Values from experiment

composition, source, cell volume [Å³]
"RbEr2Cu3S5 (Cmcm, Z = 4, diffraction)", measured, 892.5
"Cu2WS4 (I-42m, 14 atoms per cell, powder XRD)", measured, 298.4